Task: estimate the r2SCAN shifted to the HSE06 gap result for Li3SbO4 (P2/c).
Answer: onset of direct absorption at 1 per μm 5.44 eV, computed onset above band gap 0.30 eV, onset of direct absorption at 10 per μm 5.81 eV, direct absorption at 589 nm 0.00 per μm and efficiency of an ideal solar cell 0.5 μm thick by direct absorption 0.0 %

Task: estimate the r2SCAN with HSE06 band edges result for carbon on the oxygen site (C_O) in calcium cobalt oxide CaCo2O4 (Pnma) (site 4c at 0.3 0.25 0.85, in the growth that favours it most) (remark: further charges may be stable).
Answer: formation energy with Fermi level at valence band top (charge 0) 5.93 eV and formation energy with Fermi level at valence band top (charge -1) 8.56 eV

In the lab, unstrained Mg2Si (Fm-3m) shows a band gap of 0.77 eV (extrapolated to 0 K).
Task: estimate the HSE06 result for Mg2Si (Fm-3m) (+3% biaxial strain in the (110) plane, other dimensions held).
Answer: computed band gap 0.5 eV

Q: What does r2SCAN give for FeCo2Ni (I-4m2)?
A: The net moment is 1.8 μB/atom.